First-principles data

Ta6IrPd (space group I4/mmm) by PET-OMat-S (machine-learned potential) → cell volume per atom 17.4 A^3/atom
monoclinic Fe2Ni2PdAs4 (space group P21/m, monoclinic) by r2SCAN+rVV10 → cell volume per atom 14.0 A^3/atom
rhombohedral In2BiS (space group R-3m, rhombohedral) by PBEsol → cell volume per atom 25.8 A^3/atom
Co2AuSn4 (space group R-3m), at 2.5 GPa by PET-OMat-S (machine-learned potential) → cell volume per atom 19.4 A^3/atom
Cr3Ni (space group Pm-3n) by PET-OMat-S (machine-learned potential) → cell volume per atom 11.3 A^3/atom
Rb2ZrCl2I4 (space group C2/m) by PET-OMat-S (machine-learned potential) → cell volume per atom 41.4 A^3/atom
triclinic Ta2Nb2As7P (space group P1, triclinic) by PET-OMat-S (machine-learned potential) → cell volume per atom 18.1 A^3/atom
hexagonal YAlSi (space group P-62m, hexagonal) by PBEsol → cell volume per atom 19.0 A^3/atom; vs experimental value: YAlSi (Cmcm): volume = 19.57 Å³/atom (diffraction)
RbCuUSe4 (space group P21/m) by r2SCAN+rVV10 → cell volume per atom 25.9 A^3/atom
Ir by LDA → cell volume per atom 13.8 A^3/atom; vs experimental value: volume = 14.15 Å³/atom (diffraction)
hexagonal Pd6BeSb2 (space group P-62m, hexagonal) by r2SCAN → cell volume per atom 15.7 A^3/atom
Sc2Si4O11 (space group P-1), at 3 GPa by PET-MAD-S 1.6+D3(BJ) (machine-learned potential) → cell volume per atom 13.6 A^3/atom
Zn3ZrO5 (space group Pca21) by r2SCAN → cell volume per atom 11.5 A^3/atom
orthorhombic MnFePdNi5 (space group Amm2, orthorhombic) by HSEsol → cell volume per atom 11.6 A^3/atom
tetragonal Mg2HfIn (space group P4/mmm, tetragonal) by HSE06 → cell volume per atom 21.1 A^3/atom
TiNb2CN2 (space group I4mm) by LDA → cell volume per atom 10.3 A^3/atom
trigonal Cs2Y2S3Te (space group P3m1, trigonal), (0001) in-plane biaxial strain of -3% by PBEsol → cell volume per atom 28.8 A^3/atom
trigonal Ga2NAs (space group P3m1, trigonal), (0001) in-plane biaxial strain of -1% by HISS → cell volume per atom 16.1 A^3/atom
2H-MoSe2 (space group P63/mmc, hexagonal) by r2SCAN+rVV10 → cell volume per atom 20.6 A^3/atom
monoclinic Rh3PtGa2 (space group P2/m, monoclinic), (001) in-plane biaxial strain of +1% by r2SCAN → cell volume per atom 14.1 A^3/atom
tetragonal Ga2MoO6 (space group P42/mnm, tetragonal) by r2SCAN → cell volume per atom 10.3 A^3/atom
hexagonal La2RuIr3 (space group P63/mmc, hexagonal) by r2SCAN → cell volume per atom 19.0 A^3/atom
orthorhombic Mg6Bi3Sb (space group Cmc21, orthorhombic) by r2SCAN+rVV10 → cell volume per atom 29.3 A^3/atom
KU(PO4)2 (space group R-3) by r2SCAN+U → cell volume per atom 15.3 A^3/atom